Eu2Mo3O12 (C2/c) by r2SCAN shifted to the HSE06 gap → RI at 589 nm (along b) 2.08, RI at 589 nm (33° from the c axis) 2.12, index of refraction at 589 nm along a principal axis tilted 15° from a 2.15
Ba2Pt6AsP (R-3m) by r²SCAN (remark: metallic, and in good metals electrons carry most of the heat) → B/G 3.67, vl 3.72 km/s, transverse sound velocity 1.66 km/s, mean acoustic wave velocity 1.88 km/s, θD 203 K, minimum lattice thermal conductivity κ_min 0.52 W/m·K
Ag2MgCl5 (C2/m) by r2SCAN+rVV10 → interband imaginary permittivity ε″ at 0.5 eV 0.16, interband imaginary permittivity ε″ at 0.75 eV 0.86, interband imaginary permittivity ε″ at 1 eV 0.61, interband imaginary permittivity ε″ at 1.25 eV 0.69, interband imaginary permittivity ε″ at 1.5 eV 1.1, interband imaginary permittivity ε″ at 2 eV 1.1
cubic perovskite RbZnF3 by r²SCAN → energy above the convex hull 0.0 meV/atom, atomisation energy per atom 3.79 eV/atom, calculated density 4.98 g/cm³
BiFeIrO6 (P-31c) by HSE → magnitude of the largest Fe magnetic moment within atomic spheres 4.09 Bohr magnetons, magnitude of the largest Ir magnetic moment within atomic spheres 0.51 Bohr magnetons, magnitude of the largest O magnetic moment within atomic spheres 0.13 Bohr magnetons
LuGa2 (Imma) by r²SCAN → N(EF) 0.43 per eV per atom
CaPt3Ga2 (P6/mmm) by r²SCAN → EFG tensor eigenvalue Vzz for Ca 0.67 ×10²¹ V/m², electric field gradient asymmetry η at the calcium nucleus 0.00, Ca quadrupolar coupling constant CQ (absolute value) 0.658 MHz, position of the highest-frequency peak in the calcium NQR spectrum 0.141 MHz, EFG tensor eigenvalue Vzz for Ga -7.64 ×10²¹ V/m², electric field gradient asymmetry η at the gallium nucleus 0.00
SrNiAsH (P4/nmm) by r²SCAN → EFG tensor eigenvalue Vzz for Sr 0.82 ×10²¹ V/m², electric field gradient asymmetry η at the strontium nucleus 0.00, Sr quadrupolar coupling constant CQ (absolute value) 6.02 MHz, position of the highest-frequency peak in the strontium NQR spectrum 1.00 MHz, EFG tensor eigenvalue Vzz for Ni 1.14 ×10²¹ V/m², electric field gradient asymmetry η at the nickel nucleus 0.00
In0.5625Al0.4375P/AlAs on GaAs(110) by HSE06 + SOC → valence band offset of In0.5625Al0.4375P with respect to AlAs -0.129 eV, computed band gap Eg of In0.5625Al0.4375P 2.103 eV, computed band gap Eg of AlAs 1.969 eV
BaAg2SbSe4 (I222) by r2SCAN+rVV10 → formation enthalpy -0.68 eV/atom
Ti2Ta5 (R-3m) by HSE → computed VBM–CBM gap 0.00 eV
(100)-oriented SmOs4B4 surface (P42/n), terminated by a half layer of Sm, with Os beneath by r²SCAN → half the trace of the surface stress tensor (tensile positive) -0.1 N/m
Li2CaGe (Fm-3m) by HSE → cell volume per atom 18.0 Å3/atom
La6CuIn5 (Cmmm) by r²SCAN → average QTAIM atomic volume of La 26.2 Å^3, average QTAIM atomic volume of Cu 26.9 Å^3, average QTAIM atomic volume of In 35.6 Å^3
(10-10)-oriented In2PSb surface (P-3m1), t_film = 3.4 Å by HISS (remark: doubtful) → DOS within ~0.2 eV of EF 0.228 states/eV per atom
Y3NiZn2Al3 (P-62m), -2% uniaxial strain along [0001] by r²SCAN → DOS within ~0.2 eV of EF 0.562 states/eV per atom, strain energy Es 1.184 meV/atom, uniaxial stress (tension positive) -0.855 GPa
Ca3V2O8 (R-3m), free holes by HSE06 + SOC → thermoelectric power at 900 K and a carrier density of 1e+18 cm⁻³ 815 μV/K, thermoelectric power at 900 K and a carrier density of 1e+19 cm⁻³ 616 μV/K, thermoelectric power at 900 K and a carrier density of 1e+20 cm⁻³ 419 μV/K, thermoelectric power at 900 K and a carrier density of 1e+21 cm⁻³ 229 μV/K
CsHIF (Cm) by r2SCAN+rVV10 shifted to the HSE06 gap → RI at 589 nm (41° from the c axis) 1.68, RI at 589 nm (along b) 1.69, index of refraction at 589 nm along a principal axis tilted 41° from a 1.77
Y2GaHf3N3 (C2/m) by r²SCAN → calculated density 9.74 g/cm³, atomisation energy per atom 6.45 eV/atom, DOS at EF 0.286 per eV per atom
HgMn6O13 (P-1) by r2SCAN+U → B0 69 GPa
tetragonal SrTiO3 (I4/mcm), +0.75% biaxial strain in the (110) plane by GGA-PBEsol → computed minimum vertical band gap 1.950 eV [expt.: unstrained SrTiO3 (perovskite, I4/mcm): band gap = 3.26 eV (single crystal, 3 K, optical absorption)]
SrNbO3 (Cmcm) by r²SCAN → interband imaginary permittivity ε″ at 3 eV 1.7, interband imaginary permittivity ε″ at 5 eV 4.1
BaAg2Se2 (Pnma) by r2SCAN+rVV10 → square root of the per-axis mean-square displacement (MSD) of Ag at 298 K 0.153 Å, square root of the per-axis mean-square displacement (MSD) of Ba at 298 K 0.121 Å, square root of the per-axis mean-square displacement (MSD) of Se at 298 K 0.122 Å
Ge5SSe3Te (R3m) by HSE → computed minimum vertical band gap 0.528 eV
half-Heusler HfCoSb (F-43m) by r2SCANh → formation enthalpy -0.66 eV/atom
MgHgS2 (Pmc21) by PET-OMat-S+D3(BJ) (machine-learned potential) → GH 15.28 GPa, VRH-averaged elastic modulus E 42.13 GPa, ΔE relative to R-3m -24.14 meV/atom, Hill-averaged Poisson ratio 0.378, speed of sound (longitudinal, polycrystalline) 3.948 km/s, polycrystalline shear wave velocity 1.748 km/s
Sr3Sn2N2 (I4/mmm) by r²SCAN (remark: metallic, and in good metals electrons carry most of the heat) → B/G 1.47, vl 4.43 km/s, transverse sound velocity 2.65 km/s, mean acoustic wave velocity 2.93 km/s, θD 304 K, minimum lattice thermal conductivity κ_min 0.66 W/m·K
Cs2HgGaI3 (Immm) by r2SCAN+rVV10 → lightness in the CIE L*a*b* color space 48, a* value 14, b* 7, C* (CIELAB color) 16
RhBO3 (R-3c), free holes by HSE06 + SOC → maximum power factor divided by relaxation time at 300 K 28 ×10¹⁰ W/(m K² s), maximum power factor divided by relaxation time at 600 K 40 ×10¹⁰ W/(m K² s), maximum power factor divided by relaxation time at 900 K 45 ×10¹⁰ W/(m K² s)
K2BeMnCl6 (R32) by r2SCAN+U+rVV10 shifted to the HSE06 gap → static refractive index n(0) 1.55, ε∞ 2.41, refractive index at 589 nm 1.57, birefringence in the long-wavelength limit 0.069, double refraction for 589 nm light 0.074, Abbe number 46
Ba4GaBr3 (P2/c) by r2SCAN+rVV10 → N_5d(EF) of Ba in states/(eV·Ba atom) 0.61, N_4s(EF) of Ga in states/(eV·Ga atom) 0.006, N_4p(EF) of Ga in states/(eV·Ga atom) 1.15, N_4p(EF) of Br in states/(eV·Br atom) 0.024
FeCo5 (P-3m1) by r²SCAN → dNN(Co–Co) 2.42 Å, shortest Fe–Co bond length 2.43 Å